Experimental results

Q: What unit cell volume has been measured for LuMg (Pm-3m, Z = 1, diffraction)?
A: 51.77 Å³, or 25.89 Å³ per atom.

Task: give the experimental result for C3H3O2N3 (P21/c, Z = 4, diffraction).
Answer: unit cell volume 438.8 Å³, or 9.97 Å³ per atom

Task: give the experimental result for Si3N4 (β, P63/m, Z = 2).
Answer: unit cell volume 146.5 Å³, or 10.46 Å³ per atom

Task: give the experimental result for CsSb4F13 (I4/m, 36 atoms per cell, diffraction).
Answer: unit cell volume 630.4 Å³, or 17.51 Å³ per atom

Q: What unit cell volume has been measured for H6C6N3Cl (P21/c, 64 atoms per cell, 298 K, diffraction)?
A: 717.7 Å³, or 11.21 Å³ per atom.

Q: What unit cell volume has been measured for MgPtSi (orthorhombic TiNiSi-type, Pnma, Z = 4, 300 K, Pnma setting, powder XRD)?
A: 192.2 Å³, or 16.02 Å³ per atom.

Q: What unit cell volume has been measured for CsZr6BI14 (Cmce, 88 atoms per cell, diffraction)?
A: 2949 Å³, or 33.52 Å³ per atom.

Q: What unit cell volume has been measured for Tb (hcp, P63/mmc, 2 atoms per cell)?
A: 63.17 Å³, or 31.59 Å³ per atom.